{"formula": "BaSc2Mg", "sg": "Fm-3m", "xc": "GGA-PBEsol", "atomic volume [A^3/atom]": 27.9}
{"formula": "Ag(100) (Fm-3m)/BaSnO3(100) (Pm-3m) junction", "xc": "r²SCAN+rVV10", "shortest distance across the interface [Å]": 2.42, "interface dipole Δ [eV]": -0.0146}
{"formula": "Li2Cd2TeO6", "sg": "C2/m", "xc": "r²SCAN", "formation energy per atom [eV/atom]": -1.51}
{"formula": "amorphous CH (atomic ratio C:H = 50:50, 2.073 g/cm3)", "xc": "r²SCAN+rVV10", "remark": "a learned potential made the glass", "elastic modulus [GPa]": 200, "average coordination number": 3.70, "mean bond length ⟨d⟩ [Å]": 1.498, "energy of formation ΔEf [eV/atom]": 0.143, "pressure [GPa]": 21}
{"formula": "Ca2PdNiZn", "sg": "Imm2", "case": "+3% biaxial strain in the (001) plane", "xc": "HSE", "theoretical energy gap [eV]": 0.00}
{"formula": "GeGa2O4", "sg": "Ama2", "xc": "GGA-PBEsol", "Hill-averaged shear modulus GH [GPa]": 22.61, "polycrystalline Young's modulus (Hill) [GPa]": 58.42, "VRH Poisson's ratio": 0.292, "polycrystalline longitudinal elastic wave velocity vl [km s⁻¹]": 4.134, "transverse sound velocity vt of the polycrystalline aggregate [km s⁻¹]": 2.242}
{"formula": "Ba2Bi2O5(10-1) (P21/c) covered by RbPrSe2(0001) (R-3m)", "xc": "r²SCAN+rVV10 with HSE06 band edges", "remark": "4f levels left out", "hole barrier from RbPrSe2 into Ba2Bi2O5 [eV]": 0.884, "electron barrier from Ba2Bi2O5 into RbPrSe2 [eV]": 0.670}
{"formula": "LaFe2Ga2B", "sg": "P4/mmm", "xc": "r²SCAN", "zz component of the Ga electric-field-gradient tensor in its principal axis system [×10²¹ V/m²]": 1.62, "electric field gradient asymmetry η at the gallium nucleus": 0.18, "magnitude of e²qQ/h at the Ga site [MHz]": 6.69, "maximum gallium nuclear quadrupole resonance (NQR) frequency [MHz]": 3.36, "zz component of the B electric-field-gradient tensor in its principal axis system [×10²¹ V/m²]": 1.38, "electric field gradient asymmetry η at the boron nucleus": 0.05}
{"formula": "LaYTe3", "sg": "Cmcm", "case": "interstitial Y (Y_i), in the growth that favours it most", "xc": "r²SCAN+rVV10 with HSE06 band edges", "remark": "further charges may be stable", "midgap formation energy [eV]": 1.00}
{"formula": "Rb3Sc3ThTe8", "sg": "R-3m", "case": "at 300 K", "xc": "r²SCAN+rVV10", "frequency below which phonons contribute 50% of κL [cm^-1]": 37, "frequency below which phonons contribute 90% of κL [cm^-1]": 101}
{"formula": "MnPd", "sg": "P4/mmm", "xc": "PBEsol+SOC", "DOS near EF (about ±0.4 eV) [states/eV per atom]": 0.545, "largest local spin magnetic moment μ_spin [μB]": 3.765, "maximum magnitude of the site-projected orbital moment [μB]": 0.010, "expt.": "MnPd (CuAuI type, P4/mmm): ordered moment = 4.4 μB (for Mn, 298 K, neutron diffraction)"}
{"formula": "CsAcMo2O8", "sg": "P-3m1", "xc": "r²SCAN shifted to the HSE06 gap", "no(589 nm)": 1.75, "real part of the refractive index for E ∥ c at 589 nm": 1.79}
{"formula": "BeSiAsP", "sg": "Cc", "case": "Be-on-Si antisite defect (Be_Si), in the growth that favours it most", "xc": "r²SCAN with HSE06 band edges", "remark": "further charges may be stable", "midgap formation energy [eV]": 0.76}
{"formula": "La6PtP2Se3", "sg": "C2/m", "xc": "r²SCAN+rVV10", "elastic constant C44 [GPa]": 55.3, "elastic constant C55 [GPa]": 29.6, "elastic constant C66 [GPa]": 28.7, "elastic constant C15 [GPa]": 6.4, "elastic constant C25 [GPa]": -5.5, "elastic constant C35 [GPa]": -2.8}
{"formula": "Y2IrAuGa4", "sg": "Amm2", "xc": "r²SCAN", "elastic constant C11 [GPa]": 153, "elastic constant C12 [GPa]": 110, "elastic constant C13 [GPa]": 49.6, "elastic constant C22 [GPa]": 196, "elastic constant C23 [GPa]": 81.4, "elastic constant C33 [GPa]": 195}
{"formula": "RbK2ZnCl5", "sg": "I4/mcm", "xc": "r²SCAN+rVV10 shifted to the HSE06 gap", "static index of refraction (electronic only)": 1.64, "ε_inf": 2.69, "RI at 589 nm": 1.66, "optical anisotropy Δn in the long-wavelength limit": 0.010, "refractive-index anisotropy at 589 nm": 0.011, "V-number": 49}
{"formula": "NbV3Mn4", "sg": "Pmmm", "xc": "r²SCAN + spin-orbit coupling", "orbital moment μL of Nb for spins parallel to the c axis [μB]": -0.021, "orbital moment μL of Nb for spins parallel to the a axis [μB]": -0.020}
{"formula": "CaPd4ZnAl2", "sg": "R-3m", "xc": "r²SCAN", "real part of the dielectric function at 633 nm": -6.8, "dielectric loss factor ε″ at 633 nm wavelength": 11}
{"formula": "CrPSe2S2", "sg": "C2/m", "xc": "r²SCAN+rVV10", "Pugh ratio (K/G)": 1.58, "vl [km s⁻¹]": 3.83, "shear sound velocity [km s⁻¹]": 2.25, "vm [km s⁻¹]": 2.49, "Debye temperature TD [K]": 265, "amorphous limit of the lattice thermal conductivity [W m⁻¹ K⁻¹]": 0.59}
{"formula": "Zr5GeBi3", "sg": "P63/mcm", "xc": "r²SCAN", "bare intraband plasma frequency ħω_p [eV]": 2.63, "minimum unscreened ħω_p over polarizations [eV]": 2.29, "ħω of the lowest plasmon [eV]": 17.03, "Q_LSP (−ε′/ε″) at 633 nm": 0.03, "fraction of incident sunlight absorbed by an opaque specimen [%]": 44, "fraction of daylight transmitted by a 10-nm-thick film [%]": 28}
{"formula": "SrMn(PO4)2", "sg": "P-3", "xc": "r²SCAN+U shifted to the HSE06 gap", "no(589 nm)": 2.00, "real part of the refractive index for E ∥ c at 589 nm": 2.05}
{"formula": "Pt6Ga2B", "sg": "Fm-3m", "xc": "r²SCAN", "density of states at the Fermi level with spin-orbit coupling [per eV per atom]": 0.37}
{"formula": "ZnMo2O7", "sg": "P21", "case": "free carriers (electrons)", "xc": "r²SCAN + spin-orbit coupling", "remark": "The electrons are so heavy that they may hop rather than move in bands, which the calculation assumes", "S (900 K, doping 1e+18 cm⁻³) [μV/K]": -860, "S (900 K, doping 1e+19 cm⁻³) [μV/K]": -662, "S (900 K, doping 1e+20 cm⁻³) [μV/K]": -463, "S (900 K, doping 1e+21 cm⁻³) [μV/K]": -265}
{"formula": "LaInPO", "sg": "R-3m", "xc": "r²SCAN", "mean atoms-in-molecules (AIM) charge on La [e]": 2.00, "mean atoms-in-molecules (AIM) charge on In [e]": 0.67, "mean atoms-in-molecules (AIM) charge on P [e]": -1.30, "mean atoms-in-molecules (AIM) charge on O [e]": -1.37}
{"formula": "KAgF4", "sg": "I4/mcm", "xc": "r²SCAN", "static k value": 4.6}
{"formula": "Ca3Pt3Si", "sg": "C2/m", "xc": "r²SCAN", "interband imaginary permittivity ε″ at 3 eV": 10, "interband imaginary permittivity ε″ at 5 eV": 5.3}
{"formula": "AcSBr", "sg": "P4/nmm", "case": "+1.2% uniaxial strain along [001]", "xc": "r²SCAN", "static k value": 12.3}
{"formula": "RbK3In2I6", "sg": "C2/m", "xc": "r²SCAN+rVV10", "number of electrons in occupied 4p states per Rb atom": 6.0, "occupied Rb 4p band centre relative to the VBM [eV]": -10.37, "number of electrons in occupied 3p states per K atom": 6.0, "occupied K 3p band centre relative to the VBM [eV]": -13.31, "number of electrons in occupied 5s states per In atom": 2.0, "occupied In 5s band centre relative to the VBM [eV]": -2.55}
{"formula": "NbS3", "sg": "P21/c", "case": "interstitial H", "xc": "r²SCAN+rVV10 with HSE06 band edges", "(0/1-) acceptor level above the valence band [eV]": 0.78, "(0/1-) acceptor level below the conduction band [eV]": 0.32}
{"formula": "Cd7S2Se2Te3", "sg": "R3m", "xc": "PET-OMat-S (machine-learned potential)", "frequency of the lowest Γ-point optical mode (negative values denote imaginary frequencies) [cm^-1]": 16.26, "average lattice thermal conductivity at room temperature [W m⁻¹ K⁻¹]": 3.042, "lattice contribution to the thermal conductivity normal to the c axis at room temperature [W m⁻¹ K⁻¹]": 2.981, "lattice thermal conductivity parallel to c (300 K) [W m⁻¹ K⁻¹]": 3.164, "average lattice thermal conductivity of the isotopically pure crystal at room temperature [W m⁻¹ K⁻¹]": 3.081}
{"formula": "Pb7Bi4Se13", "sg": "C2/m", "xc": "r²SCAN+rVV10", "theoretical smallest direct gap including spin–orbit coupling (SOC) [eV]": 0.20, "expt.": "optical gap = 0.23 eV (at an unstated temperature, by diffuse reflectance)"}
{"formula": "La5O2NS4", "sg": "C2/m", "xc": "r²SCAN", "electron Fröhlich coupling constant": 2.53, "polaron binding energy E_pol (electron) [meV]": 115, "average LO phonon energy [meV]": 44}